First-principles data

YFe(AsO4)2 (I-4m2); r²SCAN+U shifted to the HSE06 gap; ordinary refractive index at 589 nm 1.96; refractive index for 589 nm light polarised parallel to the c-axis 2.12
Ag6In2Sn (P-1); r²SCAN; plasma frequency 5.88 eV; Fermi velocity v_F (rms) 10.0 ×10⁵ m/s; ρ·λ 15.1 ×10⁻¹⁶ Ω m²; minimum unscreened plasma frequency 5.44 eV; highest plasma frequency ω_p in any direction 6.49 eV; product of resistivity and electron mean free path along the most favourable axis 12.9 ×10⁻¹⁶ Ω m²
Ru2GaP (P4/mmm); r²SCAN; imaginary part of the dielectric constant due to interband transitions at 3 eV 24; imaginary part of the dielectric constant due to interband transitions at 5 eV 7.6
SrCd2As2 (P-3m1); MACE-MPA-0 (machine-learned potential); compression modulus 48 GPa
ScWCr4 (F-43m); r²SCAN; real permittivity ε′ at 633 nm 0.17; imaginary part of the dielectric function at 633 nm 52
Ba3Zn5In2O11 (F-43m); r²SCAN; magnitude of the In quadrupole coupling constant 11.2 MHz; position of the highest-frequency peak in the indium NQR spectrum 1.87 MHz
L12 TiPd3 (Pm-3m), -3.6% uniaxial strain along [111], other dimensions held; rMS-RPBEl; density of states within about 0.2 eV of the Fermi energy 0.378 states/eV per atom; ⟨v_F⟩ 2.602 10⁵ m/s; strain energy 23.99 meV/atom; σ (uniaxial, tension positive) -14.99 GPa
ordered Hf0.5Zr0.5NI (Pmm2); r²SCAN+rVV10 shifted to the HSE06 gap; calculated absorption onset relative to the band gap 0.23 eV; photon energy hν at the 10 per micron onset of direct absorption 3.88 eV; 589 nm absorption coefficient due to k-conserving transitions 0.00 per μm; ideal solar cell efficiency for a 0.5 μm thick absorber with direct absorption only 10.9 %
Y6RuO12 (R-3), neutral H at an interstitial site, 38-atom cell, from the pure elements; vdW-DF2 (remark: doubtful: it includes the strain energy of another functional's geometry); formation energy E_f -0.27 eV
NZP-type RbZr2(PO4)3, at 300 K; r²SCAN; third-order anharmonic force in classically sampled thermal configurations as a percent of the harmonic force 13
La5Bi4Se (Immm); r²SCAN+rVV10; stiffness coefficient c11 98.0 GPa; stiffness coefficient c12 15.0 GPa; stiffness coefficient c13 56.9 GPa; stiffness coefficient c22 139 GPa; stiffness coefficient c23 14.7 GPa; stiffness coefficient c33 97.6 GPa
AsCl11 (P-1); r²SCAN+rVV10; volume per atom 25.6 Å³/atom
C12H15NO5 (P21); r²SCAN+rVV10; pressure coefficient of the band gap dE_g/dP -125 meV/GPa; calculated V(dE_g/dV) 1.74 eV; calculated hydrostatic deformation potential of the lowest direct gap (dE/d ln V) 1.72 eV; bulk modulus (K) 13.9 GPa
CuTi(PO4)2 (P1); r²SCAN+U; absolute difference between majority- and minority-spin VBM energies 0.37 eV; CBM offset between the two spin channels 1.55 eV
MgIrO4 (Pnc2), at 300 K; r²SCAN; lattice contribution to the thermal conductivity 22 W m⁻¹ K⁻¹; isotopically pure lattice thermal conductivity 22 W m⁻¹ K⁻¹; κ_L at 100 nm grain size 12 W m⁻¹ K⁻¹; thermal diffusivity of the lattice 7.7 mm²/s; volumetric heat capacity at constant volume 2.84 MJ/(m³ K); C_v-weighted anharmonic phonon linewidth as % of frequency 0.87
tetragonal Mo5Si3 (I4/mcm), dilute solid solution of tungsten; r²SCAN (remark: it replaces Mo); dissolution enthalpy under solute-saturated conditions 0.03 eV; volume change 0.4 Å³ per solute atom
Ga2Al3As2Sb3 (R3m), at 1.5 GPa; r²SCAN; lowest zone-center optical phonon frequency (negative if imaginary) 37.06 1/cm
KYCuBr6 (C2); r²SCAN+U+rVV10; mean atoms-in-molecules (AIM) charge on K 0.86 e; mean atoms-in-molecules (AIM) charge on Y 2.09 e; mean atoms-in-molecules (AIM) charge on Cu 0.85 e; mean atoms-in-molecules (AIM) charge on Br -0.63 e
Y3RhSn3Ge2 (P-62m); r²SCAN; DOS at the Fermi level (SOC included) 0.66 per eV per atom
Ca2Mn2P2N (C2/m); r²SCAN; zz component of the Ca electric-field-gradient tensor in its principal axis system 1.41 ×10²¹ V/m²; asymmetry parameter η of the Ca EFG tensor 0.54; magnitude of the Ca quadrupole coupling constant 1.39 MHz; position of the highest-frequency peak in the calcium NQR spectrum 0.288 MHz; zz component of the Mn electric-field-gradient tensor in its principal axis system -4.80 ×10²¹ V/m²; asymmetry parameter η of the Mn EFG tensor 0.71
K3Na2TcO6 (C2/m); r²SCAN; convex hull distance ΔE_hull 10 meV/atom; cohesive energy E_c 4.03 eV per atom; mass density 3.49 g/cm^3
Ba3SrIrO6 (R-3c); r²SCAN; √⟨u²⟩ per Cartesian component for Ba at 0 K 0.036 Å; √⟨u²⟩ per Cartesian component for Sr at 0 K 0.038 Å; √⟨u²⟩ per Cartesian component for Ir at 0 K 0.027 Å; √⟨u²⟩ per Cartesian component for O at 0 K 0.059 Å
CuAlS2 (P-4m2), at 6 GPa; r²SCAN (remark: without LO-TO splitting); highest-frequency Γ mode without LO–TO splitting 486 1/cm; vs lab value: CuAlS2 (I-42d) at ambient pressure: highest zone-centre phonon 446 cm⁻¹ (single crystal, 300 K, Raman scattering)
C32H26O8 (P-1); r²SCAN with spin–orbit coupling; VB spin splitting 0.00 meV; valence-band spin-splitting constant 0.00 eV Å; magnitude of the conduction-band spin splitting 0.00 meV; spin-splitting parameter α of the conduction band 0.00 eV Å